{"compound": "Al7P5As2", "space_group": "R3m", "method": "DD-r2SCANH", "calculated minimum direct band gap [eV]": 3.255}
{"compound": "Sn5SSe4(100)", "space_group": "I4/mmm", "system": "thickness t = 8.4 Å", "method": "HISS", "calculated minimum direct band gap [eV]": 1.478}
{"compound": "Lu2S2Te", "space_group": "P-3m1", "method": "r²SCAN", "calculated minimum direct band gap [eV]": 2.587}
{"compound": "Si2GeSn", "space_group": "Ama2", "system": "(100) surface, 12.1 Å film, hydrogen-capped", "method": "sX-LDA", "calculated minimum direct band gap [eV]": 0.900}
{"compound": "Pb4MgSSe4", "space_group": "I4/m", "system": "biaxial ε_∥ = +1%, (001) plane", "method": "PBEsol", "remark": "doubtful: the k-points may have missed a band edge, or a crossing of bands", "calculated minimum direct band gap [eV]": 0.823}
{"compound": "W2SSe2Te", "space_group": "P3m1", "system": "biaxial ε_∥ = +1.6%, (0001) plane", "method": "HSEsol", "calculated minimum direct band gap [eV]": 1.047}
{"compound": "delafossite silver aluminum oxide", "space_group": "R-3m", "method": "DSH", "calculated minimum direct band gap [eV]": 5.023}
{"compound": "AlPtMnTi", "space_group": "F-43m", "method": "TASK", "calculated minimum direct band gap [eV]": 0.732}
{"compound": "HgAg2GeTe4", "space_group": "I-42m", "system": "+1.5% (100) biaxial strain, out-of-plane dimension fixed", "method": "HSE06", "calculated minimum direct band gap [eV]": 0.185, "E_strain [meV per atom]": 3.988, "average in-plane stress (tensile positive) [GPa]": 1.265}
{"compound": "NiSrBr6", "space_group": "R-3", "method": "HSE06", "calculated minimum direct band gap [eV]": 1.412, "VRH shear modulus G [GPa]": 7.75, "polycrystalline Young's modulus (Hill) [GPa]": 20.71, "elastic stiffness coefficient c11 [GPa]": 30.31, "elastic stiffness coefficient c12 [GPa]": 12.35, "elastic stiffness coefficient c13 [GPa]": 16.89}
{"compound": "chalcopyrite copper gallium selenide", "method": "HSE06", "calculated minimum direct band gap [eV]": 1.381, "measured": "band gap 1.67 eV (chalcopyrite, direct)"}
{"compound": "SeO3", "space_group": "Cmcm", "method": "r²SCAN", "calculated minimum direct band gap [eV]": 2.871}
{"compound": "hafnium trisulphide", "space_group": "P21/m", "system": "ε_[100] = +3%, uniaxial", "method": "HSE06+D3", "calculated minimum direct band gap [eV]": 1.942, "E_strain [meV per atom]": 5.416, "uniaxial stress σ (positive in tension) [GPa]": 2.802, "measured": "HfS3 (monoclinic ZrSe3-type, P21/m): smallest direct gap 2.3 eV (nanostructure, UV-vis-NIR absorption)"}
{"compound": "Cd3STe2", "space_group": "Imm2", "method": "HSE06", "calculated minimum direct band gap [eV]": 1.365}
{"compound": "MgGeN2", "space_group": "I-42d", "system": "-3.6% biaxial strain in the (110) plane", "method": "M06-SX", "calculated minimum direct band gap [eV]": 4.677, "measured": "MgGeN2 (Pna21): band gap 4.28 eV (film, optical transmittance)"}
{"compound": "HfZrSe2Te2", "space_group": "P2/m", "method": "HSE12", "remark": "doubtful", "calculated minimum direct band gap [eV]": 0.519}
{"compound": "PtCdSr3O6", "space_group": "R-3c", "method": "GW (G₀W₀@r2SCAN)", "calculated minimum direct band gap [eV]": 3.753}
{"compound": "ScKO2", "space_group": "P63/mmc", "method": "HISS", "calculated minimum direct band gap [eV]": 6.943}
{"compound": "AlCdCl5", "space_group": "Immm", "method": "HSE12", "calculated minimum direct band gap [eV]": 3.474}
{"compound": "C2Cl4N3P", "space_group": "Cmcm", "system": "+1.5% biaxial strain in the (010) plane", "method": "PBEsol+D3", "calculated minimum direct band gap [eV]": 3.723}
{"compound": "lead(II) carbonate", "space_group": "Pmmn", "system": "constrained to the BaCO3 lattice", "method": "PBEsol", "calculated minimum direct band gap [eV]": 3.468, "measured": "unstrained PbCO3 (Pnma): band gap 4.4 eV"}
{"compound": "LiIBr2", "space_group": "P63/mmc", "system": "+1% uniaxial strain along [1-100]", "method": "revPBE0", "calculated minimum direct band gap [eV]": 2.557}
{"compound": "GaNbO4", "space_group": "C2/m", "system": "+4.5% biaxial strain in the (001) plane, other dimensions held", "method": "HSE06", "calculated minimum direct band gap [eV]": 5.066}
{"compound": "NaO2Cl", "space_group": "C2/c", "system": "[001] axis strained by +1%, remaining dimensions unchanged", "method": "PBEsol", "calculated minimum direct band gap [eV]": 2.373}